Calculated properties

Compound, Space group, System, Functional, Result, lab value
BaLu2ZnO5, Imm2, -, r2SCANh, formation energy -3.13 eV atom⁻¹, -
ZnInPS, #31, -, r²SCAN, high-frequency dielectric constant ε∞ (r2SCAN) 7.38, -
stishovite (silica), #136, at p = 5 GPa, PET-MAD-S 1.6 (machine-learned potential), cell volume per atom 7.7 Å³/atom, SiO2 (P42/mnm) at ambient pressure: volume 7.75 Å³/atom (diffraction)
gallium phosphate, #35, -, r²SCAN, net spin moment 0.00 μ_B/atom, -